According to r2SCAN meta-GGA, NiZr in Pnma, orthorhombic has an E_f of -0.45 eV/atom. In experiments on NiZr (Cmcm), the formation enthalpy is -101 kJ/mol (by direct synthesis calorimetry). According to r²SCAN+rVV10, SiC (110) (F-43m) with a Nb (110) overlayer (remark: this method failed a lab check: work of separation) has a work of separation W_sep of 4.10 J/m2. At the r2SCAN meta-GGA level, AgLaSi in P63mc, hexagonal shows a mean Bader basin volume V_Bader of La of 22.7 Å³, a mean Bader basin volume V_Bader of Ag of 22.9 Å³ and a mean Bader basin volume V_Bader of Si of 25.4 Å³. At the r²SCAN+rVV10 level, AlBiO6Te in P312, trigonal shows an atomic volume of 12.3 A^3/atom. According to r2SCAN meta-GGA, LuNi2B2C in I4/mmm has an EPC constant λ of 1.15, a relative contribution of the three lowest phonon branches to λ of 41 %, a Tc of 19 K, a Tc^aniso of 22 K, a McMillan Tc of 20 K and an Allen–Dynes Tc of 22 K. Experimentally, it has an electron–phonon coupling constant of 1.14 (single crystal, by McMillan's formula, from Tc and the Debye temperature) and a superconducting temperature of 16.1 K. At the r2SCAN meta-GGA level, a (110) slab of La3O10Os2 in C2/m, monoclinic (top layer half a layer of La, then O and O) shows an E_vac − EF of 3.49 eV. According to r²SCAN+rVV10, amorphous Ta0.58Y0.31Hf0.11O2.135 (remark: a learned potential made the glass) has a specific heat capacity in the harmonic approximation at 100 K of 0.138 J/g·K, a specific heat capacity in the harmonic approximation at 150 K of 0.202 J/g·K, a specific heat capacity in the harmonic approximation at 200 K of 0.252 J/g·K, a specific heat capacity in the harmonic approximation at 250 K of 0.289 J/g·K, a specific heat capacity in the harmonic approximation at 300 K of 0.316 J/g·K and a specific heat capacity in the harmonic approximation at 400 K of 0.352 J/g·K. According to r²SCAN+rVV10, Cu substituting for Rh (Cu_Rh) in CoRh2Sc4Zn in R-3m, rhombohedral (site fraction 1/8) has an electronic density of states near the Fermi level (within about 0.4 eV) of 0.507 states/eV per atom. According to r²SCAN+D3(BJ), a freestanding sheet of S4SnZr in Cm, monoclinic (2-layer) has an energy of cleavage of 0.31 J/m2. According to G₀W₀@r²SCAN, GeSi7Ta4 in C2, monoclinic (start: r²SCAN) has a τe at 2 eV (G₀W₀) of 13.8 fs, an electron IMFP at 2 eV (G0W0) of 7.2 nm, a G0W0 quasiparticle lifetime of holes 2 eV below the Fermi level of 14.7 fs, an inelastic mean free path (IMFP) of 2 eV holes from G₀W₀ of 6.9 nm and an electron IMFP at 5 eV (G0W0) of 1.6 nm. According to r2SCAN meta-GGA, Co3Ru in I4/mmm, tetragonal has a fractional change in magnetic moment per fractional change in volume of 0.81 and a B of 210 GPa. At the r2SCAN meta-GGA level, Cu2GeO6Zr in Ibca, orthorhombic shows a net spin moment of 0.00 μB per atom. According to r²SCAN with HSE06 band edges, interstitial F (F_i) in CsF6Sb in R-3, rhombohedral has a zero-phonon transition energy for electron capture by the q = 0 defect of 4.36 eV, a Franck–Condon relaxation energy on electron trapping by the 0 charge state of 1.77 eV, a mean phonon energy of the q → q − 1 electron-capture transition with q = 0 of 52 meV, a HR factor S, lower limit (e⁻ capture, charge state 0) of 33.8 and a PL peak position for radiative electron capture by the 0 charge state of 2.58 eV. According to r²SCAN+rVV10, Ga3InSb4 in P-43m, cubic has an E_f of -0.19 eV/atom. At the r2SCAN meta-GGA level, MgZnSnO4 in Imma shows a calculated smallest same-k valence-to-conduction gap with SOC of 2.81 eV. At the r2SCAN meta-GGA level, La2Au3Si3 in Pmmn shows a L* value of 75, an a* of 0.00, a CIELAB yellow-blue coordinate b* of 4 and a C* value in CIELAB color space of 4.